Cd3Te2S (space group Imm2, No. 44)
functional: DFT-HSE06
theoretical least direct gap: 1.42 eV

SrGeSeO6 (space group P312)
functional: DFT-HSE06
theoretical least direct gap: 4.92 eV
theoretical band gap with spin-orbit coupling: 4.77 eV

RuCd3Sn (space group R-3m, No. 166)
functional: r2SCAN+rVV10
theoretical least direct gap: 0.50 eV

Rb2LiScF6 (space group Fm-3m, No. 225)
functional: DFT-r2SCAN
theoretical least direct gap: 7.58 eV

GeVO4 (space group I4_1md, No. 109)
functional: GW (G0W0@r2SCAN)
theoretical least direct gap: 1.78 eV
theoretical band gap with spin-orbit coupling: 1.65 eV
quasiparticle weight at valence top: 0.69
quasiparticle weight at conduction bottom: 0.69

Li2Pb3NpSe6 (space group C2/m)
functional: DFT-HSE06
theoretical least direct gap: 1.61 eV

HgPSeS2 (space group P-1)
functional: DFT-HSE06
theoretical least direct gap: 2.68 eV
theoretical band gap with spin-orbit coupling: 2.32 eV
theoretical least direct gap with spin-orbit coupling: 2.68 eV

CsZnPO4 (space group P21/c)
functional: DFT-HSE06
theoretical least direct gap: 5.98 eV
theoretical band gap with spin-orbit coupling: 5.98 eV

Cs6TaVTe8 (space group Pmn21)
functional: DFT-HSE06
theoretical least direct gap: 1.92 eV
theoretical band gap with spin-orbit coupling: 1.84 eV

Sr4AsPBr2 (space group P2/m)
functional: r2SCAN+rVV10
theoretical least direct gap: 1.66 eV

orthorhombic GeSe
functional: DFT-HSE06
theoretical least direct gap: 1.33 eV
observed: smallest direct gap = 1.15 eV (single crystal, room-temperature absorption)

Be3Te5 (space group P4_2/nnm, No. 134)
functional: r2SCAN+rVV10
theoretical least direct gap: 0.75 eV

HfSnO4 (space group Pmmm, No. 47)
functional: DFT-HSE06
theoretical least direct gap: 3.80 eV

ZnPtF6 (space group R-3, No. 148)
functional: DFT-HSE06
theoretical least direct gap: 4.37 eV
theoretical band gap with spin-orbit coupling: 4.28 eV
theoretical least direct gap with spin-orbit coupling: 4.28 eV

Cu2Pt4SiB2S10 (space group P222_1, No. 17)
functional: DFT-HSE06
theoretical least direct gap: 1.76 eV

C7H5MnNO5 (space group P2_1/c, No. 14)
functional: DFT-HSE06
theoretical least direct gap: 3.31 eV

Cu2S (space group Imm2, No. 44)
functional: DFT-HSE06
theoretical least direct gap: 0.39 eV
theoretical band gap with spin-orbit coupling: 0.39 eV
theoretical least direct gap with spin-orbit coupling: 0.39 eV
observed: Cu2S (P21/c): band gap = 1.2 eV (indirect); Cu2S (monoclinic low chalcocite, P21/c): smallest direct gap = 1.47 eV (nanostructure, film, UV-visible reflectance)

LiAcCl4 (space group I41/a)
functional: r2SCAN+rVV10
theoretical least direct gap: 6.10 eV
theoretical band gap with spin-orbit coupling: 6.00 eV

SrZr4N6 (space group Cmcm, No. 63)
functional: DFT-HSE06
theoretical least direct gap: 1.42 eV
theoretical band gap with spin-orbit coupling: 1.42 eV

NaCrSi2O6 pyroxene
functional: DFT-HSE06
theoretical least direct gap: 4.98 eV

HgIn4I2Br2 (space group C2/m, No. 12)
functional: DFT-HSE06
theoretical least direct gap: 0.98 eV
theoretical band gap with spin-orbit coupling: 0.11 eV
theoretical least direct gap with spin-orbit coupling: 0.84 eV

CaHfWO6 (space group P-31c, No. 163)
functional: DFT-r2SCAN
theoretical least direct gap: 3.95 eV
theoretical band gap with spin-orbit coupling: 3.80 eV

PtSiS (space group P2_13, No. 198)
functional: DFT-r2SCAN
theoretical least direct gap: 1.83 eV

La2WO6 (space group P21/c)
functional: DFT-HSE06
theoretical least direct gap: 4.73 eV
theoretical band gap with spin-orbit coupling: 4.54 eV
theoretical least direct gap with spin-orbit coupling: 4.68 eV

BaAu2SiSe4 (space group I222, No. 23)
functional: r2SCAN+rVV10
theoretical least direct gap: 1.14 eV

C5H6OS (space group P2_1/c, No. 14)
functional: DFT-HSE06
theoretical least direct gap: 4.58 eV
theoretical band gap with spin-orbit coupling: 4.56 eV

GdUH2I4 (space group P-6m2, No. 187)
functional: DFT-HSE06
theoretical least direct gap: 1.66 eV

CaZn2F6 (space group P-31m, No. 162)
functional: GW (G0W0@r2SCAN)
theoretical least direct gap: 9.64 eV
quasiparticle weight at valence top: 0.81
quasiparticle weight at conduction bottom: 0.88
theoretical band gap with spin-orbit coupling: 9.29 eV
theoretical least direct gap with spin-orbit coupling: 9.63 eV

Sr2ZnGe (space group P2_1/m, No. 11)
functional: DFT-HSE06
theoretical least direct gap: 0.37 eV
theoretical band gap with spin-orbit coupling: 0.14 eV

MgTiRhAl (space group F-43m, No. 216)
functional: DFT-HSE06
theoretical least direct gap: 1.84 eV
theoretical band gap with spin-orbit coupling: 1.09 eV

K3LiPb2O6 (space group C2/m, No. 12)
functional: DFT-HSE06
theoretical least direct gap: 2.93 eV
theoretical band gap with spin-orbit coupling: 2.83 eV
theoretical least direct gap with spin-orbit coupling: 2.93 eV

Th3As2N2 (space group C2/m, No. 12)
functional: DFT-HSE06
theoretical least direct gap: 1.35 eV
theoretical band gap with spin-orbit coupling: 0.95 eV
theoretical least direct gap with spin-orbit coupling: 1.12 eV